| Formula | Symmetry | Case | Theory | Remark | Result | measured |
|---|---|---|---|---|---|---|
| HfTiSnC | P-3m1 | - | DFT-r2SCAN | - | magnitude of e²qQ/h at the Ti site 11.8 MHz; maximum titanium nuclear quadrupole resonance (NQR) frequency 2.54 MHz; electric field gradient V_zz at Sn -29.0 ×10²¹ V/m²; η_Q(Sn) 0.00 | - |
| Li4Br3F | Pmn21 | - | r2SCAN+SOC | - | spin-splitting energy ΔE (VB) 8 meV; spin-splitting parameter α of the valence band 0.12 eV Å; SOC-induced conduction-band spin splitting 0.00 meV | - |
| scheelite-type KIO4 | - | fluorine incorporated on the oxygen sublattice | DD-RSH-CAM | further charges may be stable | (+/−) transition level above the valence band 4.46 eV; (+/−) transition level below the conduction band 3.04 eV | - |
| Ba4SrAl5Ge | P-6m2 | - | DFT-r2SCAN | - | incompressibility 34 GPa | - |
| Ag2CdZrSSe3 | Amm2, no. 38 | - | DFT-PBEsol | - | formation energy -0.5 eV/atom | - |
| LaCuSe2 | P21/c | electrons | r2SCAN+SOC | - | absolute Seebeck coefficient S(T = 600 K) at doping level N = 1e+18 cm⁻³ -526 μV/K; absolute Seebeck coefficient S(T = 600 K) at doping level N = 1e+19 cm⁻³ -332 μV/K; absolute Seebeck coefficient S(T = 600 K) at doping level N = 1e+20 cm⁻³ -168 μV/K; absolute Seebeck coefficient S(T = 600 K) at doping level N = 1e+21 cm⁻³ -85 μV/K | - |
| La2YB3N6 | P-1, no. 2 | - | r2SCAN+rVV10 | - | ρ_calc 5.59 g/cm³; energy relative to competing phases 15 meV/atom; cohesive energy per atom 6.68 eV/atom | - |
| Ce2US6 | Immm | - | DFT-r2SCAN | - | calculated minimum direct band gap 0.34 eV; calculated band-gap energy (incl. SOC) 0.21 eV | - |
| scheelite SrWO4 | I41/a | W on Sr's site | DFT-HSE06 | - | (4+/3+) transition level above the valence band 1.33 eV; (4+/3+) transition level below the conduction band 4.72 eV; (3+/2+) triple donor level above the valence band 2.56 eV; (3+/2+) triple donor level below the conduction band 3.49 eV; (2+/+) double donor level above the valence band 3.10 eV; (2+/+) double donor level below the conduction band 2.95 eV | - |
| MnHf(AsO4)2 | I-4m2, no. 119 | - | r2SCAN+U and HSE06 | - | largest thickness-shear coupling k² 2.0 %; maximum e_31,f 0.48 C m⁻²; highest figure of merit for piezoelectric energy harvesting 2.3 GPa | - |
| BaPtAl | P4/nmm | - | r2SCAN+rVV10 | - | average QTAIM atomic volume of Ba 32.1 Å3; average QTAIM atomic volume of Pt 39.0 Å3; average QTAIM atomic volume of Al 7.5 Å3 | - |
| Y5Mg | Cm, no. 8 | - | DFT-r2SCAN | - | product of resistivity and electron mean free path along the least favourable axis 65.2 ×10⁻¹⁶ Ω m² | - |
| Na14Mg2Te9 | P-3, no. 147 | nitrogen incorporated on the tellurium sublattice, Wyckoff position 6g (0.05, 0.69, 0.66) | r2SCAN+rVV10 with HSE06 band edges | - | unpaired-spin count for q = +2 1; unpaired-spin count for q = +1 2; unpaired-spin count for q = 0 1; unpaired-spin count for q = -1 0.00 | - |
| Ba4Zr3O10 | I4/mmm | (001) surface | G₀W₀@r2SCAN, with the vacuum from r2SCAN | - | depth of the G0W0 conduction band minimum below the vacuum level at the most stable surface -0.07 eV; ionisation energy of the most stable surface (G₀W₀) 5.15 eV | - |
| ZrMoSe4 | Pmmn, no. 59 | - | DFT-HSE06 | - | density of electronic states g(E) within roughly 0.4 eV on either side of the Fermi level 0.357 states/eV per atom | - |
| MoRuP2 | P63/mmc, no. 194 | - | DFT-r2SCAN | - | incompressibility 228 GPa | - |
| CuAu-ordered CuInS2 | P-4m2, no. 115 | - | DFT-HSE06 | - | calculated minimum direct band gap 1.20 eV; ρ_calc 4.68 g/cm³; energy relative to competing phases -80 meV/atom | CuInS2 (I-42d): band gap 1.53 eV (bulk); CuInS2 (roquesite, I-42d): density 4.74 g/cm³ (X-ray density) |
| 2H-MoS2 | P63/mmc | Mo 3d5/2 core level | DFT-HSE06 | - | electron binding energy with the valence band edge E_v taken as zero 227.59 eV | - |
| YFeO3 | R-3c, no. 167 | - | DFT-r2SCAN | - | maximum altermagnetic spin splitting 0.08 eV; avg. altermagnetic splitting ΔE_avg 0.017 eV; energy of the lowest non-altermagnetic order relative to the lowest altermagnetic order 85.8 meV per magnetic atom | - |
| tetragonal ZrO2(100) on AlGaN2(100) [wurtzite (11-20)] | - | - | r2SCAN+rVV10 | - | ideal work of separation 2.02 J/m^2; shortest nearest-neighbor distance across the interface 1.78 Å; interfacial dipole -1.72 eV | - |
| Cs2CaCu2Cl6 | C2/m | - | r2SCAN+rVV10 | - | electron effective mass m* 0.51 m0 | - |
| La2YPdPt2Sn3 | Amm2 | - | DFT-r2SCAN | - | average QTAIM atomic volume of La 21.3 Å3; average QTAIM atomic volume of Y 15.8 Å3; average QTAIM atomic volume of Pd 21.5 Å3; average QTAIM atomic volume of Pt 28.1 Å3; average QTAIM atomic volume of Sn 24.4 Å3 | - |
| Hf2CoNi6 | C2/m, no. 12 | - | DFT-r2SCAN | - | saturation magnetization 0.24 T; DOS spin polarization at E_F -28 % | - |
| LaInPO | R-3m, no. 166 | - | DFT-HSE06 | - | calculated E_gap 2.4 eV | - |
| CoNiSi2 | P21/m, no. 11 | - | DFT-HSE06 | - | density of electronic states g(E) within roughly 0.2 eV on either side of the Fermi level 0.119 states/eV per atom; spin polarisation in the vicinity of the Fermi level -14.32 %; largest atomic spin magnetic moment 0.822 μB | - |
| InAlBi2 | I-42d, no. 122 | keeping the InGaBi2 lattice | PET-MAD-S 1.6 (machine-learned potential) | - | lowest ω_opt(Γ) (< 0 if imaginary) 37.96 cm-1 | - |
| Ag3Al5 | P-4m2, no. 115 | cadmium incorporated on the silver sublattice (next to 4 Ag and 8 Al), sublattice concentration 1/12 | PET-OMat-S (machine-learned potential) | - | ΔE_sub 0.5 eV | - |
| SrZnCdF6 | P312 | +2% biaxial strain in the (0001) plane | DFT (LDA) | - | V/N 15 Å³ per atom | - |
| chalcopyrite-type ZnGeP2 | - | - | DFT-r2SCAN | - | incompressibility 84 GPa | bulk modulus 79 GPa (energy-dispersive x-ray diffraction in a diamond anvil cell) |
| BaTi2O5 | Pnma, no. 62 | - | DFT-r2SCAN | - | electronic part of the relative permittivity (ε_el) 4.37; ε_ion 14.4; index of refraction (n) 2.09; linear birefringence 0.036; reflectance in the transparent region below the gap 0.125; α_e 13.9 Å³ per formula unit | - |
| AgAl6 | R-3m, no. 166 | lithium incorporated on the silver sublattice, sublattice concentration 1/4 | DFT (LDA) | - | density of electronic states g(E) within roughly 0.4 eV on either side of the Fermi level 0.346 states/eV per atom | - |
| FeNi3(110) on monoclinic HfO2(10-1) | - | - | r2SCAN+rVV10 | this method failed a lab check: work of separation | ideal work of separation 2.02 J/m^2 | - |